Computed values

- In15ScCa8O32 (R-3m): r²SCANh computed band-gap energy (incl. SOC) 3.51 eV, crystallographic density D_x 5.47 g/cc, energy relative to the most stable decomposition products 21 meV/atom
- Ta3Sb2S6 (P63/mcm): HSE06 hybrid DFT computed band-gap energy (incl. SOC) 0.00 eV
- SnMg26Se27 (F-43m): HSEsol computed band-gap energy (incl. SOC) 1.63 eV, crystallographic density D_x 3.38 g/cc, energy relative to the most stable decomposition products 53 meV/atom
- Ga2Au7CuSb2 (I4/mmm): r2SCAN meta-GGA computed band-gap energy (incl. SOC) 0.00 eV
- AuY5Se4 (I4/m): r2SCAN meta-GGA computed band-gap energy (incl. SOC) 0.00 eV
- Bi12Pd4Ca (Im-3): r²SCAN+rVV10 computed band-gap energy (incl. SOC) 0.00 eV
- W6IrAl5Bi6O36 (P321): HSE06 hybrid DFT computed band-gap energy (incl. SOC) 2.03 eV
- IrCrSe4 (P21/c): r2SCAN meta-GGA computed band-gap energy (incl. SOC) 0.00 eV
- AuLi2As (Cmcm): HSE06 hybrid DFT computed band-gap energy (incl. SOC) 0.00 eV
- Pd5InP (P4/mmm): HSE06 hybrid DFT computed band-gap energy (incl. SOC) 0.00 eV
- IrLaSi (P213): r2SCAN meta-GGA computed band-gap energy (incl. SOC) 0.00 eV [experiment: band gap 0 eV (a metal, no gap)]
- Y2AgTe (Cmcm): r²SCAN+rVV10 computed band-gap energy (incl. SOC) 0.00 eV
- ZnGe(As0.75P0.25)2 (I-42d), disordered solid solution: HSE06 hybrid DFT computed band-gap energy (incl. SOC) 1.28 eV
- SnTe2 (Pbca): HSE06 hybrid DFT computed band-gap energy (incl. SOC) 0.00 eV
- CrMoW (I4mm): r2SCAN meta-GGA computed band-gap energy (incl. SOC) 0.00 eV
- Ga4Au3LiS8 (Pmc21): r²SCANh computed band-gap energy (incl. SOC) 2.41 eV, crystallographic density D_x 5.34 g/cc, energy relative to the most stable decomposition products 35 meV/atom
- Bi2Se (P-3m1): r²SCAN+rVV10 computed band-gap energy (incl. SOC) 0.00 eV
- HfCo6Ga6 (Immm): r2SCAN meta-GGA computed band-gap energy (incl. SOC) 0.00 eV